Computed values

* Ce2CuO2Se2 in P42/nmc, no. 137: r2SCAN volume 18.4 Å³ per atom
* RbKSiSeS2 in C2/m, no. 12: r2SCAN+rVV10 volume 29.1 Å³ per atom
* ordered Ba0.5Sr0.5LaAg4 in Immm, no. 71: PBEsol volume 25.5 Å³ per atom
* Ba3Ga4O9 in P-1: HSE06 volume 16.8 Å³ per atom
* ordered Sn3Te0.5Se0.5 in Pmmm, no. 47, 1/1 superlattice: r2SCAN volume 28.8 Å³ per atom
* Li3SrNbN3 in R-3: r2SCAN volume 13.4 Å³ per atom
* MoNi9Al2 in P4/mmm, no. 123: r2SCAN volume 11.2 Å³ per atom
* K5BiO5 in C2: r2SCAN volume 19.8 Å³ per atom
* CaCd2ZnSe4 in R3m, no. 160, external pressure of 1 GPa: PET-MAD-S 1.6 (machine-learned potential) volume 28.2 Å³ per atom
* Cs6AuI2Br3 in C2/m, no. 12: r2SCAN+rVV10 volume 50.0 Å³ per atom
* La5LuBi2O6 in Cm: PBEsol volume 21.2 Å³ per atom
* Fe4CoGa in P4/mmm: r2SCAN volume 11.9 Å³ per atom
* Ba4Hg in I4/m: r2SCAN volume 52.4 Å³ per atom
* C6H16ClIN2Zn in C2/c, no. 15, external pressure of 3 GPa: r2SCAN+D3(BJ) volume 9.0 Å³ per atom; vs experiment: C6H16ClIN2Zn (C2/c) at ambient pressure: volume = 10.90 Å³/atom (100 K, diffraction)
* Sm2Fe17N3 in R-3m, no. 166: r2SCAN volume 12.6 Å³ per atom
* Ti8PtCu3 in P4/mmm, no. 123: r2SCAN volume 15.4 Å³ per atom
* Y2PtGe6 in Amm2: r2SCAN volume 20.1 Å³ per atom
* Fe3B2 in Immm: r2SCAN volume 9.0 Å³ per atom
* TiAgAl5 in P4/mmm, no. 123: PBEsol volume 16.8 Å³ per atom
* L12 TiPd3 in Pm-3m, no. 221, uniaxially strained by -2.4% along [111]: LDA volume 13.9 Å³ per atom; vs experiment: unstrained TiPd3 (Pm-3m): volume = 13.94 Å³/atom (diffraction)
* Cs2ZrF6 in P-3m1, no. 164: mBEEF volume 20.4 Å³ per atom; vs experiment: volume = 19.81 Å³/atom (diffraction)
* MnFePt6Ni in Fmm2: r2SCAN volume 14.4 Å³ per atom
* Ag2Al in C2/c, no. 15: r2SCAN volume 16.5 Å³ per atom
* La2Ga2Te in R-3m, no. 166: r2SCAN+rVV10 volume 27.7 Å³ per atom